Crystal & Symmetry & Case & Functional & Remark & Result & experiment \\
\hline
V$_{2}$O$_{5}$ & C2/m & - & r2SCAN+rVV10 & - & shear modulus 39.8 GPa; Young's modulus 102 GPa; Poisson ratio 0.28; density 3.50 g/cm³; hydrostatic bulk modulus 47.1 GPa; universal anisotropy index 3.1 & V2O5 (Pmmn): density = 3.4 g/cm³ (given as relative density), bulk modulus = 50 GPa \\
ordered YAs$_{0.25}$P$_{0.75}$ & Cmmm & - & DFT (r2SCAN) & - & states at the Fermi level per eV per atom of its element (Y 4d) 0.071; states at the Fermi level per eV per atom of its element (As 4s) 0.00; states at the Fermi level per eV per atom of its element (As 4p) 0.082; states at the Fermi level per eV per atom of its element (P 3p) 0.070 & - \\
CrV$_{5}$(PO$_{4}$)$_{6}$ & P1 & - & r2SCAN+U & - & energy above hull 51 meV/atom; density 3.42 g/cm³ & - \\
Cs2CuVS4 & Fddd & - & r2SCAN+rVV10 & - & volume 28.6 Å³ per atom & - \\
SmTe$_{2}$ & P4/nmm & - & r2SCAN+rVV10 & - & mean Bader charge (Sm) 1.73 e; mean Bader charge (Te) -0.86 e & - \\
CoMnN$_{2}$ & R3m & - & DFT (r2SCAN) & - & net moment 0.00 μB per atom & - \\
Y$_{3}$Cu$_{2}$Au & P$\bar{3}$m1 & - & DFT (r2SCAN) & - & interband ε2 (0.5 eV) 61; interband ε2 (0.75 eV) 50; interband ε2 (1 eV) 30; interband ε2 (1.25 eV) 13; interband ε2 (1.5 eV) 7.0; interband ε2 (2 eV) 5.1 & - \\
Sc$_{5}$HfC$_{4}$ & C2/m & - & DFT (r2SCAN) & - & elastic constant (C44) 74.2 GPa; elastic constant (C55) 72.3 GPa; elastic constant (C66) 97.8 GPa; elastic constant (C15) -1.9 GPa; elastic constant (C25) -4.1 GPa; elastic constant (C35) -1.2 GPa & - \\
TbErNCl$_{3}$ & C2/m & - & hybrid DFT (HSE06) & 4f levels left out & calculated band gap 3.08 eV & - \\
MgMoN2 & P63/mmc & - & DFT (r2SCAN) & - & volume 9.7 Å³ per atom & volume = 9.68 Å³/atom (298 K, diffraction) \\
HfTi$_{2}$Mo$_{3}$C$_{6}$ & R3m & - & DFT (r2SCAN) & - & density 8.35 g/cm³; energy above competing phases 35 meV/atom; cohesive energy 7.12 eV/atom; states at Fermi level 0.15 per eV per atom & - \\
Cs3Y3NpSe8 & R-3m & - & r2SCAN+rVV10 & - & hole mass (in the ab plane) 1.3 m_e; hole mass (along c) 8.3 m_e & - \\
V$_{2}$Mn$_{4}$Al$_{3}$ & P$\bar{3}$m1 & - & r2SCAN + spin-orbit coupling & - & orbital moments (spins along c, V) -0.021 μB; orbital moments (spins along a, V) -0.019 μB & - \\
TiNbIn & I4mm & fixed HfNbIn cell & DFT (r2SCAN) & - & density of states within about 0.2 eV of the Fermi level 1.196 states/eV per atom; mean Fermi velocity 2.402 10⁵ m/s; Drude plasma energy (mean over directions) 3.390 eV; Drude plasma energy (in the basal plane) 3.765 eV; Drude plasma energy (along c) 2.475 eV; resistivity times mean free path, ρλ (mean over directions) 11.97 10⁻¹⁶ Ω m² & - \\
Ni$_{2}$O(SO$_{4}$) & C2/m & - & r2SCAN+U shifted to the HSE06 gap & - & refractive index at 589 nm (at 8° from c) 1.74; refractive index at 589 nm (nearly perpendicular to the bc plane) 1.76; refractive index at 589 nm (along b) 1.76 & - \\
CaAg$_{2}$Au$_{4}$Ge & R$\bar{3}$m & - & DFT (r2SCAN) & - & permittivity at 633 nm (ε1) -15; permittivity at 633 nm (ε2) 21 & - \\
chalcopyrite ZnGeAs$_{2}$ & - & uniaxial strain ε = -2% along [100] & hybrid DFT (HSE06) & - & lowest optical phonon at the zone centre (negative if imaginary) 73.23 cm⁻¹ & - \\
SmRu$_{2}$Ge$_{2}$ & I4/mmm & - & DFT (r2SCAN) & - & reflectance (450 nm) 40 %; reflectance (550 nm) 45 %; reflectance (633 nm) 48 %; reflectance (650 nm) 48 % & - \\
Cd$_{14}$SnTe$_{16}$ & I$\bar{4}$2m & (001) surface & r2SCAN+rVV10 & - & surface energy 0.42 J/m² & - \\
Ca$_{2}$PBr & R$\bar{3}$m & - & hybrid DFT (HSE06) & - & calculated band gap 2.30 eV & - \\
LaMgIn5 & P4/mmm & - & DFT (r2SCAN) & - & interband ε2 (3 eV) 9.5; interband ε2 (5 eV) 4.7 & - \\
IrGe$_{13}$Si$_{17}$P & Pm & - & DFT (r2SCAN) & - & mean Bader charge (Ir) -1.65 e; mean Bader charge (Ge) -0.18 e; mean Bader charge (Si) 0.28 e; mean Bader charge (P) -0.76 e & - \\
Ni$_{2}$SiO$_{4}$ & Fd$\bar{3}$m & substitutional Zr impurity at the Ni site, 1/16 substitution & DFT (r2SCAN) & - & lattice constant a 8.099 Å; mean distance from the doped site to its 6 nearest neighbours 2.107 Å; change in volume per atom 2.149 % & - \\
Cs$_{2}$PdBr$_{3}$Cl & Amm2 & - & r2SCAN+rVV10 & - & energy above hull 20 meV/atom; cohesive energy 3.13 eV/atom; density 3.90 g/cm³ & - \\
TaVIr$_{2}$O$_{8}$ & Immm & - & DFT (r2SCAN) & - & lowest optical phonon at the zone centre (negative if imaginary) 71.81 cm⁻¹ & - \\
CrRh$_{5}$Pt$_{6}$ & Immm & - & DFT (r2SCAN) & - & field gradient Vzz (Cr) -0.25 ×10²¹ V/m²; quadrupole coupling size (Cr) 0.923 MHz; highest NQR line (Cr) 0.463 MHz & - \\
MgZrTi$_{2}$C & P4/mmm & - & DFT (r2SCAN) & - & field gradient Vzz (Mg) 0.22 ×10²¹ V/m²; field gradient's asymmetry (Mg) 0.07; quadrupole coupling size (Mg) 1.04 MHz; highest NQR line (Mg) 0.312 MHz; field gradient Vzz (Zr) -20.0 ×10²¹ V/m²; field gradient's asymmetry (Zr) 0.01 & - \\
Rb$_{2}$LiCoH$_{6}$ & P$\bar{3}$m1 & - & DFT (r2SCAN) & - & rms displacement at 298 K (Rb, c) 0.172 Å; rms displacement at 298 K (Rb, perpendicular to c) 0.138 Å; rms displacement at 298 K (Li, c) 0.122 Å; rms displacement at 298 K (Li, perpendicular to c) 0.148 Å; rms displacement at 298 K (Co, c) 0.111 Å; rms displacement at 298 K (Co, perpendicular to c) 0.117 Å & - \\
B20 FeGe & P213 & - & B3LYP & - & energy of formation 0.26 eV per atom & - \\
IrPdO$_{4}$ & Cmmm & (001) in-plane biaxial strain of +1.5% & hybrid DFT (HSE06) & - & density of states within about 0.2 eV of the Fermi level 0.119 states/eV per atom; spin polarisation near the Fermi level -24.93 %; largest spin moment on one atom 0.599 μB; energy relative to the unstrained cell 6.070 meV/atom; mean in-plane stress, positive in tension 6.027 GPa & - \\
Ti$_{4}$Si & Fmmm & - & DFT (r2SCAN) & - & net moment 0.03 μB per atom & - \\
Hf$_{2}$Al$_{3}$Ge$_{3}$ & P$\bar{4}$m2 & - & DFT (r2SCAN) & - & interband ε2 (0.5 eV) 78; interband ε2 (0.75 eV) 57; interband ε2 (1 eV) 45; interband ε2 (1.25 eV) 37; interband ε2 (1.5 eV) 30; interband ε2 (2 eV) 26 & - \\